First-principles data

Within r²SCAN, of the electrons alone, at long wavelengths, FeSi-type OsSi (space group P213) is found to have a RI of 4.580 and a birefringence magnitude of 0.000.

Within DFT (r2SCAN), Zr2RuC (space group P63/mmc) is found to have a lowest zone-center optical phonon frequency (negative if imaginary) of 54.95 1/cm.

Within PET-OMat-S (machine-learned potential), AlB2-type TiB2 (space group P6/mmm) is found to have a ΔHf of -1.04 eV atom⁻¹. When TiB2 (P6/mmm) is measured, the formation enthalpy is -323.9 kJ/mol.

Within hybrid DFT (HSE06), Li₂TiF₆ (space group P3̄1m, No. 162) is found to have a calculated band gap of 6.88 eV.